Simulation summary

Q: What does r2SCAN give for tetragonal Mg2CaSr3 in No. 123?
A: The absorption of a small sphere in water (400 to 700 nm) is 47 μm²/μm³ and the absorption of a small sphere in water (700 to 1350 nm) is 7.3 μm²/μm³.

Task: estimate the r2SCAN+U result for orthorhombic In2CoTeO8 in No. 65.
Answer: field gradient Vzz (Co) 11.5 ×10²¹ V/m², field gradient's asymmetry (Co) 0.65, quadrupole coupling size (Co) 116 MHz, highest NQR line (Co) 23.8 MHz, field gradient Vzz (In) 3.12 ×10²¹ V/m² and field gradient's asymmetry (In) 0.38

Q: What does r2SCAN give for La2MgTiO6 in P21/c?
A: The formation energy is -3.57 eV per atom.

Task: estimate the r2SCAN result for hexagonal SnPtLa in No. 189.
Answer: states at the Fermi level 0.27 per eV per atom

Q: What does HSE06+SOC give for electrons in ScAl(BO3)2 in R-3?
A: The highest power factor over relaxation time (300 K) is 19 ×10¹⁰ W/(m K² s), the highest power factor over relaxation time (600 K) is 31 ×10¹⁰ W/(m K² s) and the highest power factor over relaxation time (900 K) is 33 ×10¹⁰ W/(m K² s).

Q: What does r2SCAN give for V6MoFe5 in Immm?
A: The states at the Fermi level per eV per atom of its element (V 3d) is 0.90, the states at the Fermi level per eV per atom of its element (Mo 4d) is 0.26 and the states at the Fermi level per eV per atom of its element (Fe 3d) is 0.43.

Task: estimate the r2SCAN shifted to the HSE06 gap result for monoclinic TiPuO5 in No. 12.
Answer: refractive index at 589 nm (at 16° from a) 2.37, refractive index at 589 nm (at 56° from c) 2.52 and refractive index at 589 nm (along b) 3.07

Q: What does r2SCAN+rVV10 give for tetragonal SnAg2Cs2S4 in No. 132?
A: The field gradient Vzz (Sn) is -1.71 ×10²¹ V/m², the field gradient's asymmetry (Sn) is 0.00, the field gradient Vzz (S) is 10.6 ×10²¹ V/m², the field gradient's asymmetry (S) is 0.70, the quadrupole coupling size (S) is 17.7 MHz and the highest NQR line (S) is 9.56 MHz.

Q: What does HSE06 give for the point defect B_Ta in amorphous Ta0.2857O0.7143 (remark: this method missed its lab check; a learned potential made the glass; only 3 of 6 sites gave a value)?
A: The standard deviation over sites of the vertical level above valence band (charge -1 to -2) is 0.57 eV.

Q: What does r2SCAN+U give for trigonal CrCoNaF6 in No. 163?
A: The magnetisation is 0.62 T.

Task: estimate the r2SCAN result for tetragonal In3TiZr12 in No. 123.
Answer: states at the Fermi level 0.92 per eV per atom

Task: estimate the Boltzmann equation in PET-MAD, on a structure that the potential relaxed and DFT didn't result for orthorhombic Ba2SiO4 in Pnma (temperature: 300).
Answer: mean lattice thermal conductivity at 300 K by the Boltzmann equation in a learned potential 0.95 W/(m K), lattice thermal conductivity in its best direction at 300 K by the Boltzmann equation in a learned potential 1.11 W/(m K), lattice thermal conductivity in its worst direction at 300 K by the Boltzmann equation in a learned potential 0.72 W/(m K), ratio of the best direction's lattice thermal conductivity to the worst's at 300 K by the Boltzmann equation in a learned potential 1.54, mean lattice thermal conductivity with one isotope of each element at 300 K by the Boltzmann equation in a learned potential 0.95 W/(m K) and mean width of the phonons, as a share of their frequency, at 300 K by the Boltzmann equation in a learned potential 6.08 %

Task: estimate the r2SCAN result for Ag2PtF6 in P-31m.
Answer: density 6.58 g/cm³, energy above competing phases -62 meV/atom and cohesive energy 3.31 eV/atom

Task: estimate the r2SCAN+rVV10 result for monoclinic AgN2O6 in No. 15.
Answer: electron density of states mass 3.3 m_e, effective density of conduction states at 300 K 1.5e+20 per cm³, distance to the next conduction band of its spin 0.05 eV, hole mass 1.6 m_e, hole density of states mass 1.9 m_e and effective density of valence states at 300 K 6.5e+19 per cm³

Q: What does r2SCAN give for trigonal ZnAu6Y2 in No. 164?
A: The absorption of a small sphere in water (400 to 700 nm) is 31 μm²/μm³ and the absorption of a small sphere in water (700 to 1350 nm) is 3.7 μm²/μm³.

Task: estimate the r2SCAN+U result for BaNiNpO6 in C2 (at 300 K).
Answer: lattice thermal conductivity (a) 3.1 W/(m K), lattice thermal conductivity (b) 3.1 W/(m K) and lattice thermal conductivity (c) 2.5 W/(m K)

Q: What does PBEsol give for cubic CuZn3Se4 in No. 215?
A: The density is 5.497 g/cm³, the mean distance to the nearest neighbour is 2.394 Å, the lattice constant a is 5.581 Å and the mean distance from the Se site to its 4 nearest neighbours is 2.417 Å.

Q: What does a hydrogen-like model (on r2SCAN+rVV10's band mass) give for the point defect V_Cu in chalcopyrite AlCuTe2 (remark: a hydrogen-like estimate)?
A: The defect's acceptor level, above the valence-band top is 0.06 eV and the defect's deepest level, from the nearer band edge is 0.06 eV.

Q: What does HSE06 give for Sr4In2Au6Sn3Ge5 in Fmm2?
A: The volume is 23.5 Å³ per atom.

Task: estimate the HSE06+SOC result for n-type conduction in monoclinic BiRbSiS4 in No. 14.
Answer: Seebeck coefficient at 900 K (doping 1e+18 per cm³) -658 μV/K, Seebeck coefficient at 900 K (doping 1e+19 per cm³) -460 μV/K, Seebeck coefficient at 900 K (doping 1e+20 per cm³) -263 μV/K and Seebeck coefficient at 900 K (doping 1e+21 per cm³) -78 μV/K

Task: estimate the r2SCAN+rVV10 result for amorphous Si0.08B0.6N0.32 (2.116 g/cm3) (remark: a learned potential made the glass).
Answer: pressure -3.3 GPa

Q: What does r2SCAN+rVV10 give for tetragonal Sr3BaS4 in No. 123 (600 K)?
A: The cubic forces at classical thermal displacements percent of harmonic is 25, the four phonon percent of heat carrying phonons scattering is 13 and the tunnelling percent of conductivity is 5.

Q: What does PBEsol give for monoclinic MoNbAs2 in No. 7 (2/2 superlattice)?
A: The formation energy is -0.50 eV per atom.

Q: What does r2SCAN give for rhombohedral GaPdMgBa in No. 160?
A: The interband ε2 (3 eV) is 6.1 and the interband ε2 (5 eV) is 4.0.

Q: What does r2SCAN+U give for monoclinic PtMnAsO6 in No. 15?
A: The field gradient Vzz (Mn) is -3.98 ×10²¹ V/m², the field gradient's asymmetry (Mn) is 0.44, the quadrupole coupling size (Mn) is 31.8 MHz, the highest NQR line (Mn) is 9.20 MHz, the field gradient Vzz (As) is 4.05 ×10²¹ V/m² and the field gradient's asymmetry (As) is 0.49.

Task: estimate the PET-OMat-S (machine-learned potential) result for tetragonal Mg2SiSe4 in No. 121.
Answer: volume 27.7 Å³ per atom

Q: What does evGW0@r2SCAN give for tetragonal GaBa2O3Cl in No. 129 (at the lattice parameters of Ba2ScO3Cl)?
A: The calculated band gap is 3.25 eV.

Task: estimate the HSE06 result for the point defect N_O in trigonal AlSiO3 in No. 162.
Answer: transition level above valence band (0/-1) 2.17 eV and transition level below conduction band (0/-1) 4.64 eV

Task: estimate the PBEsol result for trigonal AlMo2ZrN4 in No. 156.
Answer: volume 12.2 Å³ per atom

Q: What does GW (G0W0 from r2SCAN) give for brannerite-type V2ZnO6?
A: The calculated band gap is 4.05 eV.
In experiments on V2ZnO6 (C2/m), the band gap is 2.09 eV (powder, diffuse reflectance).

Q: What does r2SCAN give for trigonal Nb2LiCO2 in No. 164?
A: The density is 6.25 g/cm³, the energy above competing phases is 79 meV/atom, the cohesive energy is 6.50 eV/atom and the states at Fermi level is 0.17 per eV per atom.

Task: estimate the PBEsol result for rhombohedral La2TeS in No. 166.
Answer: lowest optical phonon at the zone centre (negative if imaginary) 108.7 cm⁻¹, resistivity from phonons at 300 K (in the basal plane) 27.49 μΩ cm, resistivity from phonons at 300 K (along c) 120.1 μΩ cm, electron-phonon coupling constant λ 0.177 and electrons' mean free path at 300 K 10.90 nm